DFT results

formula & space group & system & method & remark & result & expt. \\
\hline
amorphous Ni69Si19Mg12 & - & - & r2SCAN & a learned potential made the glass & vibrational entropy (300 K) 3.36 k_B per atom; zero point energy EZP 41.2 meV per atom & - \\
Zn₂RuPa & P2₁/m & - & r2SCAN & - & energy above the convex hull 0.0 meV per atom; crystal binding energy relative to isolated atoms 4.34 eV atom⁻¹; density of states at the Fermi level 0.42 per eV per atom; bare linear specific-heat coefficient γb 4.00 mJ/(mol K²); mass per unit volume 10.9 g/cm³; DFT+SOC formation energy -0.437 eV atom⁻¹ & - \\
AlCo₄Fe₃ & P4/mmm & - & r2SCAN & - & specific heat capacity at 300 K 0.420 J/g·K; electronic contribution to the heat capacity 0.8 J/(mol K) & - \\
Zn₂CuRh & P4/mmm & - & r2SCAN & - & energy above the convex hull 0.0 meV per atom; crystal binding energy relative to isolated atoms 3.43 eV atom⁻¹; density of states at the Fermi level 0.20 per eV per atom; bare linear specific-heat coefficient γb 1.84 mJ/(mol K²); mass per unit volume 9.58 g/cm³ & - \\
Zr₇CeSr₈O₂₄ & P1̄ & - & r²SCAN, harmonic, at constant volume & - & harmonic heat capacity CV at 298 K (r2SCAN) 824 J/(mol K) & - \\
NbNiRuIr & Pmmm & - & r2SCAN & - & energy above the convex hull 7 meV per atom; crystal binding energy relative to isolated atoms 6.52 eV atom⁻¹; density of states at the Fermi level 0.57 per eV per atom; bare linear specific-heat coefficient γb 5.36 mJ/(mol K²); mass per unit volume 13.34 g/cm³; DFT+SOC formation energy -0.395 eV atom⁻¹ & - \\
cubic VSrO₃ & - & - & PBEsol+DMFT & - & Sommerfeld constant 7.855 mJ/(mol K²) & Sommerfeld coefficient 8.2 mJ/(mol K²) (from about 0.5 to 20 K, by heat-pulse calorimetry, on a polycrystal) \\
HfRhIn5 & P4/mmm & - & PBEsol+DMFT & - & Sommerfeld constant 6.909 mJ/(mol K²) & - \\
Al₁₆Ru₇Sc₆ & Fm3̄m & - & r2SCAN & - & average atomic volume at 300 K 16.26 A^3/atom; density at 300 K 4.96 g/cm³; static-lattice bulk modulus 139 GPa; K(T = 0 K) 137 GPa; K(T = 300 K) 134 GPa; Cp at 300 K 664 J/(mol K) & - \\
CrInSr₃O₆ & R3̄c & - & r²SCAN+U & - & heat capacity Cv at 50 K 36 J/(mol K); heat capacity Cv at 100 K 103 J/(mol K); heat capacity Cv at 200 K 189 J/(mol K); heat capacity Cv at 298 K 227 J/(mol K); heat capacity Cv at 600 K 261 J/(mol K); heat capacity Cv at 1000 K 270 J/(mol K) & - \\
MoGdO₄F & P2₁/c & - & r2SCAN & - & heat capacity Cv at 50 K 28.0 J/(mol K); heat capacity Cv at 100 K 67.9 J/(mol K); heat capacity Cv at 200 K 112.7 J/(mol K); heat capacity Cv at 298 K 134.4 J/(mol K); heat capacity Cv at 600 K 160.3 J/(mol K); heat capacity Cv at 1000 K 169.4 J/(mol K) & - \\
MnCmOTe2 & C2/m & - & r2SCAN & - & energy above the convex hull 93 meV per atom; crystal binding energy relative to isolated atoms 4.55 eV atom⁻¹; density of states at the Fermi level 0.22 per eV per atom; bare linear specific-heat coefficient γb 0.63 ×10⁻⁴ k_B/K per atom; mass per unit volume 8.33 g/cm³; total moment μ_tot 4.12 μB per formula unit & - \\
La₂₁.₇Hf₁₈.₅O₄₀N₁₉.₇ glass & - & - & r²SCAN+rVV10 & a learned potential made the glass & vibrational entropy (300 K) 2.95 k_B per atom; zero point energy EZP 56.7 meV per atom & - \\
SnV₂ & I4/mmm & +1.5% biaxial strain in the (001) plane & PBEsol+DMFT & - & Sommerfeld constant 7.191 mJ/(mol K²) & - \\
AlPdSr & Pnma & - & r2SCAN & - & energy above the convex hull 43 meV per atom; crystal binding energy relative to isolated atoms 3.80 eV atom⁻¹; density of states at the Fermi level 0.46 per eV per atom; bare linear specific-heat coefficient γb 3.27 mJ/(mol K²); mass per unit volume 5.30 g/cm³ & - \\
W₂Mg₄O₉ & C2/c & - & r²SCAN+U & - & heat capacity Cv at 50 K 27 J/(mol K); heat capacity Cv at 100 K 93 J/(mol K); heat capacity Cv at 200 K 213 J/(mol K); heat capacity Cv at 298 K 278 J/(mol K); heat capacity Cv at 600 K 344 J/(mol K); heat capacity Cv at 1000 K 363 J/(mol K) & - \\
PtSrSbO₆ & P312 & - & r2SCAN & - & 50 K vibrational entropy 18.0 J/(mol K); 100 K vibrational entropy 54.9 J/(mol K); 200 K vibrational entropy 128.7 J/(mol K); 298 K vibrational entropy 190.8 J/(mol K); 600 K vibrational entropy 326.7 J/(mol K); 1000 K vibrational entropy 435.6 J/(mol K) & - \\
La3Pd3Zn & Cmcm & - & r2SCAN & - & energy above the convex hull 43 meV per atom; crystal binding energy relative to isolated atoms 4.40 eV atom⁻¹; density of states at the Fermi level 0.73 per eV per atom; bare linear specific-heat coefficient γb 12.04 mJ/(mol K²); mass per unit volume 7.98 g/cm³ & - \\
LaZr3N5 & Cmcm & - & PET-MAD, harmonic, at constant volume, on a structure that the potential relaxed and DFT didn't & - & MLIP harmonic CV(298 K) 177.3 J/(mol K) & - \\
Ga₈Mg₃Se₉S₆ & P1 & element: Mg & a learned potential, harmonic, on a structure that the potential relaxed and DFT didn't & - & edge ratio ν_high/ν_low of the lowest-lying vibrational band gap predicted by an ML potential (1 for a gapless spectrum) 1.05; MLIP zero-point energy E_ZPE 37.0 meV per atom; vibrational entropy at 298 K by a learned potential 824 J/(mol K); Mg phonon band center (MLIP) 274 cm^-1; MLIP-predicted per-axis RMS thermal displacement of Mg atoms at 298 K 0.122 angstrom & - \\
Pd₃Pb in which Pt and Sn respectively replace 2 of 15 Pd and 1 of 5 Pb atoms & - & - & r2SCAN & - & volumetric change from elements to compound -11.2 %; formation energy -0.353 eV/atom; energy above the convex hull of competing phases 0.0010 eV/atom & - \\
Ga₂₆.₈Zn₁₆.₅O₅₆.₇ glass & - & - & r²SCAN+rVV10 & a learned potential made the glass & vibrational entropy (300 K) 2.51 k_B per atom; zero point energy EZP 66.7 meV per atom & - \\
BiNi₂Y₅ & I4/mcm & - & r2SCAN & - & Cp at 300 K 204.8 J/(mol K); specific heat capacity at 300 K 0.266 J/g·K; electronic contribution to the heat capacity 5.6 J/(mol K) & - \\
Al₄CoFe₃ & P4/mmm & - & r2SCAN & - & energy above the convex hull 15 meV per atom; crystal binding energy relative to isolated atoms 4.44 eV atom⁻¹; density of states at the Fermi level 0.23 per eV per atom; bare linear specific-heat coefficient γb 4.32 mJ/(mol K²); mass per unit volume 5.66 g/cm³ & - \\
BeZnS₂ & Pmn2₁ & - & r2SCAN & - & heat capacity Cv at 50 K 13.6 J/(mol K); heat capacity Cv at 100 K 36.0 J/(mol K); heat capacity Cv at 200 K 67.6 J/(mol K); heat capacity Cv at 298 K 82.0 J/(mol K); heat capacity Cv at 600 K 94.4 J/(mol K); heat capacity Cv at 1000 K 98.0 J/(mol K) & - \\
HfCr3Ge2 & P63/mmc & - & r2SCAN & - & energy above the convex hull 102 meV per atom; crystal binding energy relative to isolated atoms 4.26 eV atom⁻¹; density of states at the Fermi level 0.41 per eV per atom; bare linear specific-heat coefficient γb 5.76 mJ/(mol K²); mass per unit volume 8.62 g/cm³; DFT+SOC formation energy -0.164 eV atom⁻¹ & - \\
MgSO₄ & Pmn2₁ & - & PET-OMAD-S (machine-learned potential) & - & frequency of the lowest Γ-point optical mode (negative values denote imaginary frequencies) 159.9 cm^-1; mean linear expansion coefficient α at 300 K 11.77 ppm/°C; average Grüneisen parameter at 300 K 1.083; heat capacity at 300 K under constant pressure 98.28 J/(mol K); absolute entropy at 298.15 K 92.34 J/(mol K) & MgSO4 (Cmcm): linear thermal expansion coefficient 12.5 10⁻⁶/K (300 K, neutron powder diffraction); MgSO4 (orthorhombic): standard entropy 91.6 J/(mol K) (298 K); MgSO4 (phase not stated): heat capacity 23.05 cal/(mol K) (single crystal, 298 K) \\
Co₅TaTi₄ & P4/mmm & - & r2SCAN & - & energy above the convex hull 4 meV per atom; crystal binding energy relative to isolated atoms 5.40 eV atom⁻¹; density of states at the Fermi level 0.61 per eV per atom; bare linear specific-heat coefficient γb 14.4 mJ/(mol K²); mass per unit volume 8.16 g/cm³; DFT+SOC formation energy -0.365 eV atom⁻¹ & - \\
BeY₂O₄ & Pnma & - & r2SCAN & - & heat capacity Cv at 50 K 16.1 J/(mol K); heat capacity Cv at 100 K 47.6 J/(mol K); heat capacity Cv at 200 K 98.7 J/(mol K); heat capacity Cv at 298 K 126.7 J/(mol K); heat capacity Cv at 600 K 158.2 J/(mol K); heat capacity Cv at 1000 K 168.0 J/(mol K) & - \\
La₃P₂ & P3̄m1 & - & r²SCAN+rVV10 & - & energy above the convex hull 47 meV per atom; crystal binding energy relative to isolated atoms 5.37 eV atom⁻¹; density of states at the Fermi level 0.49 per eV per atom; bare linear specific-heat coefficient γb 5.80 mJ/(mol K²); mass per unit volume 5.00 g/cm³ & - \\
Pb₂CoHo₆ & P6̄2m & - & r²SCAN+DMFT at 600 K with a fixed double counting & 4f levels left out & magnetic-ion share of the DMFT DOS at the gap edge where that share is smaller (0 if gapless or if a wide band sets the gap) 0.00 %; electronic heat capacity coefficient by DMFT 19.53 mJ/(mol K²) & - \\
B2 CoSc & - & - & r²SCAN+DMFT at 600 K with a fixed double counting & - & magnetic-ion share of the DMFT DOS at the gap edge where that share is smaller (0 if gapless or if a wide band sets the gap) 0.00 %; electronic heat capacity coefficient by DMFT 2.42 mJ/(mol K²) & Sommerfeld coefficient 2.96 mJ/(mol K²) (CsCl type) \\